Simulation summary

At the r²SCAN+rVV10 level, ScSrLiCl6 (P-31c, #163) shows a volume of 25 Å³/atom.
At the r²SCAN+D3(BJ)-ATM level, Cd4MgSe5 (R3m, #160) shows a volume of 28 Å³/atom.
According to DFT-r2SCAN, AuTi2ZrN (P4/mmm, #123) has a volume of 15 Å³/atom.
According to r²SCAN+rVV10, InAgBaSe3 (P21/m, #11) has a volume of 27 Å³/atom.
At the SevenNet-l3i5 (machine-learned potential) level, Cs3H2F (Immm, #71) (under biaxial strain of +0.75% in the (001) plane) shows a volume of 34 Å³/atom.
According to DFT-PBEsol, rocksalt burnt lime (Fm-3m, #225) (uniaxial strain ∥ [110]: +1.5%) has a volume of 14 Å³/atom. In the lab, unstrained CaO (Fm-3m) shows a volume of 13.91 Å³/atom (diffraction).
According to DFT-r2SCAN, NbGdSiN4 (Pna21, #33) has a volume of 13 Å³/atom.
At the DFT (LDA) level, PdSr2 (I4/mcm, #140) shows a volume of 30 Å³/atom.
At the DFT-r2SCAN level, CdTm2Ge2 (P4/mbm, #127) shows a volume of 21 Å³/atom.
At the DFT-r2SCAN level, Pd4Se (P-421c, #114) shows a volume of 16 Å³/atom.
At the PET-OMAD-S (machine-learned potential) level, Al2GaIn5O12 (P1, #1) (under biaxial strain of +1% in the (100) plane) shows a volume of 12 Å³/atom.
According to r²SCAN+rVV10, a random substitutional alloy of InPAs (As fraction 0.756) (F-43m, #216) has a volume of 27 Å³/atom.
At the SevenNet-0 (machine-learned potential) level, chalcopyrite magnesium silicon diphosphide (uniaxial strain ∥ [110]: -2%) shows a volume of 21 Å³/atom. Measurements on unstrained MgSiP2 (I-42d) find a volume of 20.65 Å³/atom (diffraction).
According to DFT (LDA), Cd3PbSSe3 (Pmm2, #25) has a volume of 29 Å³/atom.
According to DFT-r2SCAN, Bi2NiCs2 (Cmcm, #63) has a volume of 40 Å³/atom.
At the DFT-r2SCAN level, Ti6Nb3Fe2Co (Cmmm) (remark: doubtful) shows a volume of 15 Å³/atom.